First-principles data

At the r2SCAN level, TiO2(B) in #12 (at 600 K) shows a frequency below which phonons contribute 50% of κL of 82 cm^-1 and a frequency below which phonons contribute 90% of κL of 361 cm^-1.
According to r2SCAN, Ba4Pt3O9 in #1 has a K/μ of 2.45, a longitudinal sound velocity vL of 4.32 km s⁻¹, a shear sound velocity of 2.22 km s⁻¹, a vm of 2.49 km s⁻¹, a Debye temperature θD of 295 K and an amorphous limit of the lattice thermal conductivity of 0.77 W/m-K.
According to r2SCAN, CdZnSeS in #156 has a mean Bader charge on cadmium atoms of 0.91 e, a mean Bader charge on zinc atoms of 0.88 e, a mean Bader charge on selenium atoms of -0.84 e and a mean Bader charge on sulfur atoms of -0.94 e.
According to RPA@r²SCAN, Pb3GeS2Se2 in Cmmm has a formation enthalpy of -0.50 eV atom⁻¹.
According to r2SCAN, C13H11BF2N2O in #2 has a non-SOC r2SCAN band gap of 2.71 eV.
At the r2SCAN level, Na2LiAlP2 in Cmce (at 300 K) shows an ω at 50% κph accumulation (100 nm grains) of 84 cm^-1 and an ω at 90% κph accumulation (100 nm grains) of 225 cm^-1.
According to HSE06+D3(BJ), Sb3Te4 in #166 has a theoretical energy gap of 0.00 eV.
At the r²SCAN+rVV10 level, Rb2Mg5As4 in #63 shows a ΔE_hull of 0.0 meV per atom, a cohesive energy of the solid of 2.92 eV atom⁻¹ and a theoretical density of 3.57 g/cc.
According to r2SCAN, TaFeNiRh in #47 has an ε2^inter(0.5 eV) of 32, an ε2^inter(0.75 eV) of 29, an ε2^inter(1 eV) of 24, an ε2^inter(1.25 eV) of 26, an ε2^inter(1.5 eV) of 32 and an ε2^inter(2 eV) of 40.
According to r²SCAN with HSE06 band edges, Se on the S site in Cu2Al2Se3S in #5 (in the growth that favours it most) has a defect formation energy at the valence band maximum (q = 0) of -0.02 eV, a defect formation energy at the valence band maximum (q = -1) of 3.21 eV and a defect formation energy at the valence band maximum (q = -2) of 5.49 eV.
At the r²SCAN shifted to the HSE06 gap level, Cu2TiF8 in #12 shows a c-axis refractive index at 589 nm of 1.63, a refractive index at 589 nm for light polarized at 3° to b of 1.65 and a refractive index at 589 nm nearly normal to the bc plane of 1.65.
At the r2SCAN level, Cu3MoS4 in P-43m (at 300 K) (remark: metallic, and in good metals electrons carry most of the heat; the lattice part leaves out scattering by electrons, so may be too high) shows a κph of 3.2 W/m-K, a lattice thermal conductivity κl in the absence of isotopic disorder of 3.2 W/m-K, a lattice thermal conductivity at a grain size of 100 nm of 2.1 W/m-K, a lattice thermal diffusivity of 1.7 mm²/s, a CV of 1.86 MJ/(m³ K) and an anharmonic linewidth/frequency (heat-capacity-weighted, %) of 2.5.
According to r2SCAN, monoclinic CaGe2O5 (at 12 GPa) has a longest Ca bond length in the first coordination shell of 2.487 angstrom and a relative volume variation of -7.272 %.
At the r2SCAN level, Ga3O4F in #58 shows an average volume per atom of 12.8 A^3/atom.
At the r²SCAN shifted to the HSE06 gap level, NaCeVO5 in #15 shows a refractive index at 589 nm nearly normal to the bc plane of 1.94, a refractive index nb at 589 nm of 2.00 and a refractive index n for 589 nm light polarised at 8° to the c axis of 2.11.
At the r2SCAN level, BaPd2Ge in #63 shows an occupation n_4p per Ge atom of 3.2 and a Ge 4p-band center vs. EF (occupied states) of -3.22 eV.
According to r²SCAN+rVV10, Bi3SnSe6 in P21/m has a worst-axis ρ0λ of 818 ×10⁻¹⁶ Ω m².
At the r2SCAN level, V12AlSn3 in Pmmm shows a formation enthalpy of -0.15 eV atom⁻¹.
At the HSE06 level, the Ba 3d5/2 core level of BaNb2O6 in C2221 shows a binding energy EB (E_VBM = 0) of 773.17 eV.
At the r²SCAN+rVV10 level, C2H12Cl6N6Sn in #15 shows a conduction-band effective mass of 1.40 m_e.
According to r²SCAN+rVV10, Rb3K4LiI8 in #166 has a ΔE_hull of 38 meV per atom, a cohesive energy of the solid of 2.84 eV atom⁻¹, a theoretical density of 3.44 g/cc and a formation energy with SOC of -1.611 eV atom⁻¹.
According to r2SCAN, CeB6 in #221 has a formation enthalpy of -0.59 eV atom⁻¹. In the lab, CeB6 (Pm-3m) shows a formation enthalpy of -351.6 kJ/mol, or -0.5206 eV/atom (298 K).
According to r2SCAN, La6Ag2Zn in #164 has a formation enthalpy of -0.14 eV atom⁻¹.
According to BLYP, SrAuBi in #216 has an average volume per atom of 33.4 A^3/atom. When SrAuBi (P63/mmc) is measured, the volume is 28.80 Å³/atom (diffraction).
According to r2SCAN, La2AgGa7 in #99 has a σ_abs/V for a small spherical nanoparticle in water at λ = 400–700 nm of 12 μm²/μm³ and a σ_abs/V for a small spherical nanoparticle in water at λ = 700–1350 nm of 3.9 μm²/μm³.
At the r²SCAN+U level, Cs3CrF7 in Pbam shows a conduction-band density-of-states effective mass of 20 m_e, a CB effective density of states at 300 K of 2.2e+21 cm^-3, a separation between the lowest conduction band and the next one of the same spin of 0.00 eV, a separation between Ec↑ and Ec↓ of 1.47 eV, a mh* of 3.4 m_e and a density of states effective mass of holes of 16 m_e.
According to SCAN, HgLi2AcBi2 in P-3m1 has a density of states N(E) averaged over approximately EF ± 0.2 eV of 0.388 states/eV per atom.
At the r²SCAN+U level, TiTa3(PO4)6 in #1 shows an elastic stiffness C11 of 154 GPa, an elastic stiffness C12 of 50.0 GPa, an elastic stiffness C13 of 57.6 GPa, an elastic stiffness C22 of 152 GPa, an elastic stiffness C23 of 57.1 GPa and an elastic stiffness C33 of 70.9 GPa.
According to PBEsol+U, V3MoO6 in R3 has a maximum thickness-shear-mode (TSM) coupling coefficient k² of 2.2 %, a maximum effective transverse piezoelectric coefficient e31,f of 0.95 C m⁻² and a maximum energy harvesting figure of merit of 6.0 GPa.
According to r2SCAN, TaSb3O8 in Pc has a conduction-band effective mass of 0.59 m_e.
According to r²SCAN+rVV10 with HSE06 band edges, a film of hexagonal Ti2AlC (0001) on cubic Cs2PtCl6 (100), coincidence cell 2 (remark: this method failed a lab check: a barrier's change between two metals on one substrate) has an n-SBH of 1.45 eV and a p-SBH of 1.70 eV.
At the r2SCAN level, LaNiCuGa2 in #129 shows a wavelength of the dip in R(λ) of 490 nm and a reflectivity at the dip of 46 %.